Calculated properties

Formula; Space group; Case; Theory; Remark; Result; experimental value
CsNa2BS3; Pmmn; -; r2SCAN+rVV10; -; "zz component of the Cs electric-field-gradient tensor in its principal axis system -9.96 ×10²¹ V/m²; asymmetry parameter of the electric field gradient at Cs 0.23; Cs quadrupolar coupling constant CQ (absolute value) 0.826 MHz; max. NQR freq. (Cs) 0.176 MHz; zz component of the Na electric-field-gradient tensor in its principal axis system 0.69 ×10²¹ V/m²; asymmetry parameter of the electric field gradient at Na 0.03"; -
TaVSe3; C2/m; -; r2SCAN+rVV10; -; "minimum tantalum–selenium bond distance d_min 2.54 Å; minimum vanadium–selenium bond distance d_min 2.54 Å"; -
Ba2Np2O7; Imma; -; HSE06 hybrid DFT; -; computed smallest direct gap 2.52 eV; -
Fr2AmF7; C2/c; -; r2SCAN meta-GGA; -; "E above hull 13 meV per atom; density 7.27 g/cm^3; ΔEf with SOC -3.147 eV per atom"; -
chalcopyrite BeSnAs2; -; Sn vacancy defect (v_Sn); r2SCAN with HSE06 band edges; -; "zero-phonon line for hole capture in charge state -3 1.10 eV; structural relaxation energy after a defect of charge -3 captures a hole 0.08 eV; PL band maximum ħω_max for radiative capture of a VBM hole in charge state -3 1.02 eV; emission bandwidth at 300 K for hole capture by a center of charge -3 0.15 eV"; -
Si2N2O; Cmc21; C on N's site next to a vacancy of N; HSE06 hybrid DFT; "C_N–v_N can rearrange into a lower defect; v_N can rearrange into a lower defect"; "binding energy Eb (energy cost of separating the pair) for (C_N-v_N)[+2] from C_N[+1] + v_N[+1] 0.56 eV; binding energy Eb (energy cost of separating the pair) for (C_N-v_N)[−2] from C_N[−1] + v_N[−1] -0.40 eV"; -
Mg3Pd20P6; Fm-3m; -; r2SCAN meta-GGA; -; magnetic moment 0.00 μB per atom; -
PtGaTaTe5; P2_1/m; spin-unpolarized; r2SCAN+rVV10; -; "density 8.25 g/cm^3; E_coh 4.10 eV per atom; density of states at the Fermi level 0.176 per eV per atom"; -
MgZnS2; Pna21; -; r2SCAN+D3(BJ); -; "average electronic part of the relative permittivity 4.486; direction-averaged n(0) 2.118"; -
SrCaMnWO6; F-43m; -; r2SCAN+U; -; "antiferromagnetic-to-paramagnetic transition temperature 16 K; mean-field critical temperature 28 K; asymptotic Curie temperature -93 K; magnon bandwidth 6.3 meV; maximum magnon velocity v_max 4.4 km/s; slowest spin-wave velocity vsw 1.9 km/s"; -
NaMn2Mo2O10H3; C2/m; -; r2SCAN+U; -; "antiferromagnetic-to-paramagnetic transition temperature 9.8 K; mean-field critical temperature 26 K; asymptotic Curie temperature -20 K; magnon bandwidth 3.2 meV; maximum magnon velocity v_max 1.7 km/s"; -
ZnB9N; R-3m; -; HSE06 hybrid DFT; -; "computed smallest direct gap 2.11 eV; computed Eg (with SOC) 1.28 eV"; -
F-43m GaAs(110) on F-43m BeTe(110); -; -; r2SCAN+rVV10; -; valence band offset (GaAs relative to BeTe) 0.18 eV; -
Na4HgP2; R-3m; +1.5% axial strain along [0001] at fixed cross-section; r2SCAN meta-GGA; -; "harmonic mean of the directional hole effective masses 0.832 m₀; strain energy Es 1.127 meV per atom; tension-positive uniaxial stress 0.870 GPa"; -
film of P6_3/mmc Pt2Si3(0001) on Pnma Ni3B(010); -; -; r2SCAN+rVV10; -; "work of separation 4.82 J/m2; shortest interfacial contact distance 2.17 Å; contact potential Vc -0.81 eV"; -
CuInSnSe4; Imma; -; r2SCAN+rVV10; -; "Cu 3d orbital occupancy per atom 9.7; copper 3d band centre (filled states only, valence band top at zero) -1.72 eV; In 5s orbital occupancy per atom 1.0; indium 5s band centre (filled states only, valence band top at zero) -6.21 eV; In 5p orbital occupancy per atom 1.6; Sn 5s orbital occupancy per atom 1.3"; -
Na3V5O14; P31m; -; r2SCAN meta-GGA; -; "ab-plane effective electron mass 1.4 m₀; electron mass parallel to the c-axis 44 m₀"; -
(101)-oriented Hf6NiAl2 surface; Ama2; spin-unpolarized; r2SCAN meta-GGA; -; surface formation energy 2.02 J/m2; -
CsMg4PAs2; P4/mmm; -; DFT-LDA; without LO-TO splitting; highest Γ-point phonon frequency 322 cm⁻¹; -
Th2S5; Pbcn; substitutional Se impurity at the S site (Se_S), Wyckoff position 8d at (0.1, 0.4, 0.15), chemical potential limit that minimizes the defect formation energy; r2SCAN with HSE06 band edges; further charges may be stable; midgap formation energy 0.15 eV; -
SrMgCr(PO4)2; P-1; at 300 kelvin; r2SCAN+U; -; "median free path ℓ of the phonons that carry heat 14 nm; median group velocity of heat-carrying phonons 3.1 km/s"; -
NaInMo2O8; P-1; -; r2SCAN meta-GGA; -; "single-crystal elastic constant C45 -3.6 GPa; single-crystal elastic constant C46 0.6 GPa; single-crystal elastic constant C56 0.3 GPa"; -
Mn3TiP6Te2O24; R3; -; r2SCAN+U; -; magnetic moment 0.14 μB per atom; -
FeGa; Pmna; -; r2SCAN meta-GGA; -; volume 13.0 Å3/atom; FeGa (R-3m): volume 13.33 Å³/atom (diffraction)